Computed values

hexagonal AuSn (0001) deposited on orthorhombic NiSi (111) was studied in r2SCAN+rVV10, where its work per unit area to separate the interface into two free surfaces equals 2.14 J m-2, its minimum atom–atom distance between film and substrate equals 2.42 Å and its work function of AuSn minus that of NiSi equals -0.21 eV.
Ca2Ir3PdSn4 [P-4m2, tetragonal] was studied in DFT (r2SCAN), where its principal component of the electric field gradient at the calcium site equals 1.26 ×10²¹ V/m², its η of the EFG at Ca equals 0.36, its size of the Ca NMR quadrupolar coupling CQ equals 1.24 MHz, its highest pure quadrupole resonance frequency of calcium equals 0.262 MHz, its principal component of the electric field gradient at the palladium site equals 6.48 ×10²¹ V/m² and its η of the EFG at Pd equals 0.00.
Within MACE-MPA-0 (machine-learned potential), ordered Si2.5Ge1.5C [R3m, rhombohedral] is found to have a lowest optical-branch frequency at the BZ center (negative for an imaginary mode) of 54.71 1/cm.
Within r2SCAN+rVV10 with HSE06 band edges, defect chalcopyrite ZnAl2Se4 (100) grown on monoclinic Y2MoO6 (100) is found to have a VBM of ZnAl2Se4 relative to Y2MoO6 of 1.56 eV and a CBM of ZnAl2Se4 relative to Y2MoO6 of 1.45 eV.
Within r2SCAN+rVV10, Cs2RbSr2Cl7 [I4/mmm, tetragonal] is found to have an E_hull of 61 meV atom⁻¹, a cohesive energy of the solid of 3.87 eV/atom and a crystal density of 2.92 g/cm3.
Within DFT (r2SCAN), SrHoNiH5 [Pbcm, orthorhombic] (remark: 4f levels left out) is found to have a calculated E_gap of 0.74 eV.
Within DFT-PBEsol, CdTiN2 [I-42d] is found to have a static dielectric constant κ of 15.7.
Within DFT (r2SCAN), Li6NiH8 [Fm-3m, cubic] is found to have an effective mass of electrons of 0.58 mₑ.
zinc-blende BP [F-43m] was studied in PET-OMat-S (machine-learned potential), where its mean atomic volume equals 11.7 Å³ per atom. As measured, BP (F-43m) has a volume of 11.68 Å³/atom (diffraction).
RbGaHf2O6 [P4/mmm, tetragonal] (at 2.5 GPa) was studied in HSE06@PBE, where its calculated smallest valence-to-conduction band gap at the same k-point equals 3.469 eV.
Within DFT (r2SCAN), TlSO3Cl [R-3m] (remark: has imaginary modes; without LO-TO splitting) is found to have a maximum zone-center phonon frequency (no LO-TO splitting) of 1278 1/cm.
Within hybrid DFT (HSE06), the Sr_Hf–Al_Zr complex in ordered Hf0.5Zr0.5O2 [Pc, monoclinic] (an ordered alloy) (remark: the host may rearrange around Al_Zr–Sr_Hf(0); the host may rearrange around Al_Zr–Sr_Hf(-1)) is found to have a (0/-) defect level above the top of the valence band of 1.27 eV and a (0/-) defect level below the bottom of the conduction band of 4.31 eV.
Within DFT (r2SCAN), Mn2CoSn [Imm2, orthorhombic] (at 300 K) (remark: metallic, and in good metals electrons carry most of the heat; the lattice part leaves out scattering by electrons, so may be too high) is found to have a lattice thermal conductivity (kL) of 3.9 W/(m K), an isotopically pure lattice thermal conductivity of 3.9 W/(m K), a lattice thermal conductivity κL for 100 nm grains of 3.3 W/(m K), a phonon thermal diffusivity of 1.5 mm²/s, a volumetric heat capacity at constant volume of 2.60 MJ/(m³ K) and a heat-capacity-weighted anharmonic phonon linewidth as a percentage of frequency of 2.2.
NaZnCl3 [C2/c] was studied in r2SCAN+rVV10, where its avg. Bader vol. (Na) equals 9.1 Å^3, its avg. Bader vol. (Zn) equals 12.6 Å^3 and its avg. Bader vol. (Cl) equals 34.0 Å^3.
hexagonal BN (0001) grown on β-BaB2O4 (11-20) was studied in r2SCAN+rVV10 with HSE06 band edges, where its VBM of BN relative to BaB2O4 equals 1.35 eV and its CBM of BN relative to BaB2O4 equals 0.15 eV.
Within r2SCAN+rVV10, ordered In0.75Ga0.25As [P-43m, cubic] is found to have a mean atomic volume of 28.7 Å³ per atom.
Within hybrid DFT (HSE06), a random solid solution of SnxPt1−xO2 (x = 0.5) [P42/mnm, tetragonal] (remark: The cell didn't keep the structure that is given, since the atoms of one kind of site moved 0.13 Å together, so its values are those of a distorted form) is found to have a calculated E_gap of 2.36 eV.
Within r2SCAN+U, calcium chromate(V) [C2, monoclinic] is found to have a band gap pressure coefficient of -4.6 meV/GPa, a calculated volumetric deformation potential of the energy gap of 0.46 eV, a calculated volume deformation potential of the minimum direct band gap of -0.01 eV, a fractional change in magnetic moment per fractional change in volume of 0.19 and a bulk modulus B of 99.3 GPa.
B20 cobalt monosilicide [P213, cubic] was studied in r2SCANh, where its compression modulus equals 260 GPa. Experiment gives it a bulk modulus of 207 GPa.
Li_Mg (site 1 of 2) in MgBiO3 [R3, rhombohedral] (1 in 8) was studied in DFT (r2SCAN), where its energy of substitution equals 2.89 eV.
La2Ni4In3 [Cmce] was studied in DFT (r2SCAN), where its mean interband ε″ (800–2500 nm) equals 36.
Within DFT (r2SCAN), BaFeN2 [C2/c, monoclinic] is found to have a calculated E_gap of 0.00 eV.
ScTiGe [P4/nmm] was studied in DFT (r2SCAN), where its shear modulus of elasticity equals 64.3 GPa, its E equals 160 GPa, its transverse contraction ratio equals 0.24, its crystal density equals 4.93 g/cm3, its bulk modulus B equals 104 GPa and its AU equals 0.89.
La4PdCu3 [Pmm2] was studied in DFT (r2SCAN), where its principal component of the electric field gradient at the palladium site equals -7.16 ×10²¹ V/m², its η of the EFG at Pd equals 0.91, its size of the Pd NMR quadrupolar coupling CQ equals 114 MHz and its highest pure quadrupole resonance frequency of palladium equals 30.7 MHz.